Computed values

Compound, Symmetry, Theory, Computed band gap [eV], experiment
CoNi2Bi2S2, C2/m, HSE06, 0.0, -
LaBiCu2O2Te2, P4mm, r2SCAN, 0.2, -
YHf5, P-62m, r2SCAN, 0.0, -
Tl3PbCu2F9, C2/m, HSE06, 3.7, -
Ba(XeF2)5(AsF6)2, Fmmm, HSE06, 4.6, -
Ti5Zn3, P4/mmm, r2SCAN, 0.0, -
Rb3Au2TlSb2, Pm, HSE06, 0.3, -
ZrPt12Sn3, P4/mmm, r2SCAN, 0.0, -
yttrium oxycyanamide, P6_3/mmc, HSE06, 5.2, -
Ba2PdPuO6, Fm-3m, HSE06, 0.8, -
lutetium phosphate, P6_222, HSE06, 7.2, LuPO4 (I41/amd): optical gap = 8.6 eV (host exciton creation energy)
Cd2Te3O8, C2, HSE06, 4.6, -